LaLuO3 in Pnma by r2SCAN => ΔEf -3.78 eV per atom
TlAgHfTe3 in C2/m, #12, without spin polarization by r2SCAN => V/N 30.5 Å³/atom
In2GaSe3 in Cm, #8, freestanding sheet, thickness of 2 layers by PET-OMat-S+D3(BJ) (machine-learned potential) => cleaving energy 0.30 J m-2
Ca3GeP in Pm-3m, #221 by PBEsol => density of states within about 0.2 eV of the Fermi energy 0.907 states/eV per atom, modulus of rigidity (Hill average) 23.11 GPa, Young's modulus (Voigt–Reuss–Hill average) 57.63 GPa, elastic stiffness coefficient c11 90.57 GPa, elastic stiffness coefficient c12 11.69 GPa, elastic stiffness coefficient c44 15.91 GPa
NbO in Pm-3m, #221 by PBEsol (remark: without LO-TO splitting) => highest Γ-point phonon frequency 511 1/cm
NbMoCl6 in C2, #5 by r2SCAN+U+rVV10 (remark: the magnetic order is undecided) => magnetic moment 0.12 μB/atom
TiTaW2 in Cmm2 by r2SCAN => density of states within about 0.2 eV of the Fermi energy 1.098 states/eV per atom, average Fermi velocity 3.612 10⁵ m/s, modulus of rigidity (Hill average) 63.30 GPa, Young's modulus (Voigt–Reuss–Hill average) 173.2 GPa, intraband plasma frequency ωp (isotropic average) 5.788 eV, directionally averaged resistivity–mean free path product 6.762 10⁻¹⁶ Ω m²
La2HgCd2As4 in P3m1 by r2SCAN => mass per unit volume 6.79 g cm⁻³, energy above the convex hull of competing phases 10 meV per atom, atomisation energy per atom 3.33 eV per atom, electronic density of states at the Fermi level N(EF) 0.04 per eV per atom
EuPb3 in Pm-3m, #221 by PBE => ΔEf -0.41 eV per atom [measured: formation enthalpy -41.94 kcal/mol (AuCu3 type, 298 K, DTA)]
NiGeSe in Pmn21 by r2SCAN+rVV10 => ΔEf -0.34 eV per atom
Zr3Sn in P63/mmc by r2SCAN => magnetic moment 0.00 μB/atom
Hg6Si2O7 in C2/m by r2SCAN, averaged at 300 K => mean hole effective mass mh* 0.89 m₀
VN in P-6m2, #187, fixed TaN cell by PBE => elastic stiffness coefficient c33 404.2 GPa, elastic stiffness coefficient c44 97.10 GPa, Hill-averaged Poisson ratio 0.052, aggregate compressional wave velocity VP 7.092 km s⁻¹, shear sound speed (polycrystalline) 4.877 km s⁻¹, elastic Debye temperature θD 712.0 K [measured: VN (Fm-3m): Poisson's ratio 0.256 (film, VRH average of measured elastic constants); unstrained VN (Fm-3m): Debye temperature 420 K (calorimetric)]
Pb2MgS3 in P-3m1, #164 by PBEsol (remark: doubtful) => static dielectric constant 56.2
Ba2PdBiS in P6_3/mmc, #194 by r2SCAN => spin polarization P of the electric current (P < 0 for minority spin) 0.0 %, minimum plasma frequency over all directions 0.17 eV, maximum plasma frequency over all directions 3.77 eV, ρ0λ 38.1 10⁻¹⁶ Ω m², minimum ρλ over the transport axes 25.4 10⁻¹⁶ Ω m², √⟨v_F²⟩ 5.51 10⁵ m/s
K3MoF6 in Fm-3m, #225 by r2SCAN => mass per unit volume 2.98 g cm⁻³, atomisation energy per atom 4.21 eV per atom [measured: density 3.23 g/cm³ ((NH4)3FeF6 type)]
La3Gd3AuBi2 in P-62m, #189 by r2SCAN => calculated band-gap energy 0.00 eV
BeHPO4·5H2O in P1 by r2SCAN => mass per unit volume 1.85 g cm⁻³, energy above the convex hull of competing phases 21 meV per atom, atomisation energy per atom 4.08 eV per atom
Na2PdS2 in Cmc21 by r2SCAN+rVV10 => magnetic moment 0.00 μB/atom
MgGeN2 in P3m1 by PBEsol on HSE06 bands + spin-orbit coupling => directionally averaged electron mobility at room temperature 583.0 cm2/V·s, electron mobility (⊥ c, 300 K) 630.9 cm2/V·s, c-axis electron mobility μn (300 K) 487.1 cm2/V·s, average electron mobility in the strained plane at room temperature 630.9 cm2/V·s, electron mobility μe normal to the strain plane at room temperature 487.1 cm2/V·s
Au2Zn2Sb in I4/mmm, #139, wavelength: 633, thickness: 10 by PBEsol => mean absorption cross section per unit volume of a small sphere in water at wavelengths from 400 to 700 nm 10.9 μm² per μm³, mean absorption cross section per unit volume of a small sphere in water at wavelengths from 700 to 1350 nm 3.2 μm² per μm³, average interband ε2 from 800 to 2500 nm 42.5
YAlNAs in P3m1, #156 by MACE-MPA-0 (machine-learned potential) (remark: without LO-TO splitting) => highest Γ-point phonon frequency 587 1/cm
Zn6SSe2Te3 in P3m1 by PBEsol => ΔEf -0.52 eV per atom
CaZn2Sb2 in P-3m1, #164, under biaxial strain of -1% in the (0001) plane by r2SCAN => lattice parameter a 4.396 angstrom, length of lattice vector c 7.509 angstrom, mass per unit volume 5.474 g cm⁻³, mean distance to the closest neighbouring atom 2.777 angstrom, shortest Zn nearest-neighbour distance 2.672 angstrom, distance from Zn to its farthest first-shell neighbor 2.787 angstrom [measured: unstrained CaZn2Sb2 (trigonal CaAl2Si2 type, P-3m1): a = 4.434, c = 7.449 Å (173 K, single crystal x-ray diffraction)]
BaSrMo2O8 in I-4, #82 by PET-OMAD-S (machine-learned potential) => shear sound speed (polycrystalline) 2.382 km s⁻¹, elastic Debye temperature θD 318.7 K
Na4HI3 in Pm-3m, #221 by PBEsol (remark: doubtful: the cell and its end members may not have kept one structure) => enthalpy of mixing ΔH_mix from the Fm-3m end members NaI and NaH 111.8 meV per atom
Na3TeF7 in Cm, #8 by r2SCAN+rVV10 => mass per unit volume 3.57 g cm⁻³, energy above the convex hull of competing phases 44 meV per atom, atomisation energy per atom 3.76 eV per atom
PbSb2O6-type CaSb2O6 in P-31m, #162 by r2SCAN => maximum eigenvalue of the hole effective-mass tensor 8.62 m₀, energy separation between the highest and second-highest valence bands at the VBM k-point 0.50 eV, minimum interband spacing to the next-higher band over near-edge electron states 2.92 eV, smallest separation ΔE_min to the next band for near-edge hole states 0.13 eV, energy of the lowest opposite-spin conduction state above the conduction band minimum 0.00 eV, depth of the highest opposite-spin valence state below the valence band maximum 0.00 eV
Ba3Al2F12 in P-4m2 by r2SCAN => V/N 15.6 Å³/atom [measured: Ba3Al2F12 (Pnnm): volume 14.05 Å³/atom (diffraction)]
ZrGeC2 in R3m, #160 by MACE-MPA-0 (machine-learned potential) => elastic stiffness coefficient c11 5.74 GPa, elastic stiffness coefficient c12 239.0 GPa, elastic stiffness coefficient c13 86.61 GPa, elastic stiffness coefficient c33 186.5 GPa, elastic stiffness coefficient c44 -279.1 GPa
SiB3CP3 in P3m1 by r2SCAN => mass per unit volume 3.00 g cm⁻³, energy above the convex hull of competing phases 66 meV per atom, atomisation energy per atom 5.50 eV per atom
jeppeite (K2Ti6O13) in C2/m, #12 by r2SCAN+rVV10 => mass per unit volume 3.61 g cm⁻³, atomisation energy per atom 6.50 eV per atom [measured: density 3.3 g/cm³ (single crystal, whisker)]